First-principles data

According to HSE06, tetragonal La2FeIr4Sn3 (space group P-4m2) has a V/N of 21 A^3/atom.
At the r2SCAN level, rhombohedral CaPt3 (space group R-3m) shows an ε2 at 3 eV excluding the intraband (Drude) term of 10 and an ε2 at 5 eV excluding the intraband (Drude) term of 5.4.
According to AMSET, without screening, in r2SCAN with spin-orbit coupling, tetragonal Al2SiTe (space group I-42d) (temperature: 600, carriers: electrons, doping: 19) has an electron mobility at 600 K (AMSET) of 75 cm²/Vs, an AMSET thermopower at n = 10¹⁹ cm⁻³ and T = 600 K of -385 μV/K and a maximum n-type power factor at 600 K (AMSET) of 28.5 μW/(cm K²).
At the r2SCAN level, a monoclinic Ca2Pt2Ge(11-1) slab (space group C2/c) (outermost layer CaGe, subsurface Pt) shows an E_vac − EF of 3.1 eV.
At the r2SCAN level, rhombohedral K2Ac2RhO7 (space group R-3c) shows an energy separation to the next valence band of the same spin of 0.00 eV.
At the PET-MAD-S 1.6 (machine-learned potential) level, hexagonal BaMgOPo (space group P6_3mc) (+3% equibiaxial strain in (0001)) shows a strain-induced change in total energy of 13.36 meV atom⁻¹ and a direction-averaged in-plane stress σip (positive for tension) of 2.444 GPa.
At the HSE06 level, Zn on Ga's site next to a vacancy of As in zinc-blende GaAs (space group F-43m) (remark: shallow levels aren't counted) shows a most positive stable net charge of 2 e.
According to DD-RSH-CAM, the Sn_Sb defect in monoclinic Sb2S3 (space group C2/m) (4i Wyckoff site with reduced coordinates (0.25, 0, 0.68)) (remark: further charges may be stable) has a trap level Et − Ev (+/-) of 0.55 eV and a trap depth Ec − Et (+/-) of 1.29 eV.
At the the study of adsorption in HSE06+D4 (starting from r2SCAN's structures) level, a tetragonal Pd5GaP(112) slab (space group P4/mmm) shows a HSE06+D4 adsorption energy of hydrogen of -0.87 eV.
At the r2SCAN+U level, trigonal InCrVF6 (space group P312) shows a vibrational contribution to the free energy at 50 K of 49 meV atom⁻¹, a vibrational contribution to the free energy at 100 K of 45 meV atom⁻¹, a vibrational contribution to the free energy at 200 K of 30 meV atom⁻¹, a vibrational contribution to the free energy at 298 K of 6 meV atom⁻¹, a vibrational contribution to the free energy at 600 K of -107 meV atom⁻¹ and a vibrational contribution to the free energy at 1000 K of -314 meV atom⁻¹.
According to PBEsol, orthorhombic Co5Ir7 (space group Cmmm) has a V/N of 13 A^3/atom.
According to r2SCAN, monoclinic CoNiPd4 (space group C2/m) has a ρλ figure of merit along the worst transport axis of 33.7 ×10⁻¹⁶ Ω m².
At the r2SCAN level, Mg3Ag4Ga (space group I4/mmm) shows a silver electric field gradient (Vzz) of -1.17 ×10²¹ V/m², an asymmetry parameter η of the Ag EFG tensor of 0.84, a gallium electric field gradient (Vzz) of 1.23 ×10²¹ V/m², an asymmetry parameter η of the Ga EFG tensor of 0.00, a magnitude of e²qQ/h at the Ga site of 5.08 MHz and a highest nuclear quadrupole resonance frequency of gallium of 2.54 MHz.
At the HSE06 level, trigonal TlInGa2F8 (space group P-3m1) shows a computed smallest direct gap of 4.34 eV, a bandgap calculated with spin–orbit coupling (SOC) of 4.22 eV and a computed min. direct gap (incl. SOC) of 4.25 eV.
At the r2SCAN+rVV10 level, Tl2MgUSe4 (space group P2/m) shows a mh* (∥ b) of 0.76 m₀ and a hole effective mass along [100] of 7.5 m₀.
According to r2SCAN+rVV10, orthorhombic AuF2 (space group Cmce) (300 K) has a κph ∥ a of 5.5 W/(m K), a lattice thermal conductivity along the b axis of 1.1 W/(m K) and a κL along c of 3.8 W/(m K).
According to BLYP, trigonal AgTlGeBr6 (space group P312) has a frequency of the lowest Γ-point optical mode (negative values denote imaginary frequencies) of 13.95 cm-1.
At the HSE06 with spin–orbit coupling level, Al0.5Ga0.5N/GaN on GaN(0001) (remark: this method failed a lab check: barrier for holes) shows a valence band discontinuity ΔEv (positive if higher in Al0.5Ga0.5N) of -0.331 eV.
According to r2SCAN, pyrite-type GeN2 (space group Pa-3) (at 10 GPa) has a unit-cell parameter a of 4.626 Å, a ρ_calc of 6.752 g/cc, an average distance from each atom to its closest neighbor of 1.626 Å, a smallest first-neighbour distance of germanium of 1.985 Å, a first-shell Ge bond distance (max.) of 1.985 Å and a ΔV/V0 of -3.310 %. Experiment gives GeN2 (Pa-3) at ambient pressure a = 4.67 Å.
According to r2SCAN+rVV10, RhSeCl (space group P3m1) has a rhodium electric field gradient (Vzz) of -1.44 ×10²¹ V/m², an asymmetry parameter η of the Rh EFG tensor of 0.00, a selenium electric field gradient (Vzz) of -18.2 ×10²¹ V/m², an asymmetry parameter η of the Se EFG tensor of 0.00, a chlorine electric field gradient (Vzz) of 3.46 ×10²¹ V/m² and an asymmetry parameter η of the Cl EFG tensor of 0.00.
According to r2SCAN, pseudo-hollandite TlCr5Se8 has a spin moment per Cr atom of 2.95 Bohr magnetons.
At the r2SCAN level, tetragonal Y2Pt5Cu2Au (space group P4/mbm) shows a density of states at the Fermi level with spin-orbit coupling of 0.44 per eV per atom.
According to r2SCAN+U, rhombohedral HgNi2TeO6 (space group R3) has a Te–O nearest-neighbor distance of 1.93 Å, a Ni–O nearest-neighbor distance of 2.04 Å and a Hg–O nearest-neighbor distance of 2.19 Å.
At the PBEsol with spin–orbit coupling level, orthorhombic Ba2BiSb2 (space group Immm) shows a phonon energy ħω below which 50% of the resistivity ρ(77 K) arises of 6.9 meV.
According to r2SCAN+rVV10, TiSbTe4 (space group P1) has a net magnetization of 0.0 Bohr magnetons per atom.
According to r2SCAN shifted to the HSE06 gap, tetragonal Mg2SnS4 (space group P4_122) has a static index of refraction (electronic only) of 2.33, an electronic dielectric constant of 5.45, a RI at 589 nm of 2.47, a birefringence in the long-wavelength limit of 0.001, a birefringence value (Δn) at λ = 589 nm of 0.000 and a direct-transition absorption onset at α = 1 × 10⁴ cm⁻¹ of 2.95 eV.
According to r2SCAN, CeNi (space group Cmcm) (+0.5% uniaxial strain along [010]) has a unit-cell parameter a of 3.527 Å, a b of 10.95 Å, a cell parameter along the c axis of 4.160 Å, a ρ_calc of 8.220 g/cc, an average distance from each atom to its closest neighbor of 2.755 Å and a smallest first-neighbour distance of cerium of 2.791 Å. Measurements on CeNi (Cmcm) find a = 3.77, b = 10.46, c = 4.37 Å (295 K, on the paper's own axes).
At the r2SCAN+rVV10 level, monoclinic C8H16N2O6Zn (space group P2_1/c) shows a mh* (∥ b) of 2.1 m₀ and a hole effective mass along [100] of 2.9 m₀.
At the r2SCAN level, YbMo6Se8 (space group R-3) shows a ρλ figure of merit along the worst transport axis of 63.7 ×10⁻¹⁶ Ω m² and a charge-current spin polarization Pj of 14 %.
At the rev-vdW-DF2 level, orthorhombic TiOCl (space group Pmmn) shows a V/N of 16 A^3/atom. Experimentally, TiOCl (Pmmn) has a volume of 17.06 Å³/atom (diffraction).
At the r2SCAN+U shifted to the HSE06 gap level, Mn2SiO5 (space group Pnnm) shows a refractive index along the a axis at 589 nm of 2.08, a n (E ∥ b, λ = 589 nm) of 1.93 and a refractive index at 589 nm for light polarized along c of 2.00.
According to r2SCAN+rVV10, monoclinic GeTeSe (space group P2_1/m) (300 K) has a median group speed of heat-carrying modes in the direction of poorest heat conduction of 0.97 km/s and a median lifetime of heat-carrying phonons along the direction of lowest thermal conductivity of 13 ps.